When Cr2Co5Ni4 (C2/m) is calculated with DFT-r2SCAN, the magnetisation is 1.02 T and the spin polarisation at Fermi level is -36 %.

We ran PET-OMat-S (machine-learned potential) on Mn2B (I4/mcm) (under 8 GPa pressure) and found that its volume is 8.5 Å³ per atom. As measured, Mn2B (I4/mcm) at ambient pressure has a volume of 9.29 Å³/atom (diffraction).